Computed values

formula	space group	case	functional	remark	result	experimental value
dicalcium lead tetraoxide	P-62m	-	r2SCAN	-	volume 13 Å³/atom	Ca2PbO4 (Pbam): volume = 13.73 Å³/atom (diffraction)
crystalline HfAlC2 on amorphous HfO2 with 7 O/nm² between them	-	-	r²SCAN with HSE06 band edges	a learned potential made the glass; doubtful	hole barrier 3.222 eV	-
ordered In0.5Al0.5Sb0.5As0.5	P3m1	Sn_Al defect, 1 out of 9	r2SCAN	-	lattice constant a 4.363 Å; lattice constant c 7.137 Å; mean distance from the doped site to its 4 nearest neighbours 2.796 Å; change in volume per atom 1.732 %	-
magnesium monosulfide(10-10) slab	P63mc	10.4 Å thick	r²SCAN+D3(BJ)	-	surface ionization energy 4.5 eV	-
Ca8NiAu2	C2/m	-	r2SCAN	-	states at Fermi level with spin-orbit coupling 0.75 per eV per atom	-
Ga9Sc2Zr	P4/mmm	-	r2SCAN	-	resistivity times mean free path along worst axis 12.0 ×10⁻¹⁶ Ω m²	-
CdGeAs2(110) covered by CdSiAs2(110), lattice match 3	-	-	HSE06	this method missed its lab check	valence offset (film less substrate) -0.28 eV; conduction offset (film less substrate) 0.73 eV	-
PdRh2Sc6	Fmmm	-	r2SCAN	-	resistivity times mean free path along worst axis 24.7 ×10⁻¹⁶ Ω m²; spin polarisation of current -12 %	-
NiGe(001) on a Sc2Si2O7(010) substrate	-	-	r²SCAN+rVV10	this method failed a lab check: work of separation	work of separation 1.03 J/m²	-
Cu4IrLa	Cmmm	-	r2SCAN	-	field gradient Vzz (La) -9.85 ×10²¹ V/m²; field gradient's asymmetry (La) 0.47; quadrupole coupling size (La) 49.1 MHz; highest NQR line (La) 10.3 MHz	-
SrCuP2O7	P21/c	-	r²SCAN and HSE06	-	strongest infrared line 928 cm-1; strongest infrared line's intensity 763 km/mol; total infrared intensity 7473 km/mol; highest polar longitudinal frequency 1213 cm-1	-
Au7Ga3InO14Rh3	P63	-	HSE06	-	calculated band gap 1.7 eV	-
ordered In0.5GaAl0.5O3	C2/c	-	r2SCAN	-	rms displacement at 298 K (Al, a) 0.071 Å; rms displacement at 298 K (Al, b) 0.067 Å; rms displacement at 298 K (Al, c) 0.058 Å; rms displacement at 298 K (O, a) 0.077 Å; rms displacement at 298 K (O, b) 0.074 Å; rms displacement at 298 K (O, c) 0.067 Å	-
niobium diphosphide	C2/m	ε_[010] = +2.4%, uniaxial	r2SCAN	-	lattice constant a 8.861 Å; lattice constant b 3.374 Å; lattice constant c 7.519 Å; density 5.248 g/cm³; mean distance to the nearest neighbour 2.466 Å; shortest distance from P to its first shell of neighbours 2.194 Å	unstrained NbP2 (C2/m): density = 5.392 g/cm³ (X-ray)
ordered Zr0.5Ti0.5Br2	Cm	-	r²SCAN+U+rVV10	-	electron effective mass 5.40 m_e	-
Mn2CrB6	P6/mmm	-	PBEsol	-	density 5.680 g/cm³; mean distance to the nearest neighbour 1.889 Å; lattice constant a 5.159 Å; lattice constant c 2.876 Å; mean distance from the Mn site to its 12 nearest neighbours 2.240 Å	-